First-principles data

## YRhBi in F-43m
DFT-r2SCAN results
volumetric mass density: 9.13 g/cm^3
energy above the lowest-energy combination of other phases: 9 meV per atom
cohesive energy: 4.79 eV atom⁻¹
DOS at the Fermi level: 0.95 per eV per atom

## Hf2SnSiO8 in I-4m2
DFT-PBEsol results
average high-frequency dielectric constant: 4.343
directionally averaged long-wavelength refractive index: 2.084
birefringence Δn (n_e − n_o): 0.130

## Li2ZnGeO4 in Pc, #7
DFT-HSE06 results
theoretical minimum vertical gap between the valence and conduction bands: 5.09 eV
volumetric mass density: 4.12 g/cm^3
energy above the lowest-energy combination of other phases: -36 meV per atom

## LiSrLaSe3 in Imm2
r2SCAN+rVV10 results
lowest optical phonon frequency: -32 1/cm
wavenumber of the highest vibrational mode at the Brillouin zone center with TO–LO splitting: 240 1/cm

## Li3Sb in Fm-3m, #225
SCAN results
V/N: 17.5 Å³ per atom
experiment: volume = 17.75 Å³/atom (diffraction)

## TlFeBr2F in I4/mmm, #139
DFT-r2SCAN results
V/N: 35.4 Å³ per atom

## D023 MgAg3 in I4/mmm
r2SCAN, for the best-conducting or the mean polarisation results
lowest plasmon energy (best-conducting or mean polarization): 7.38 eV

## RuB3 in P-6m2, #187
DFT-r2SCAN results
E_form: -0.16 eV atom⁻¹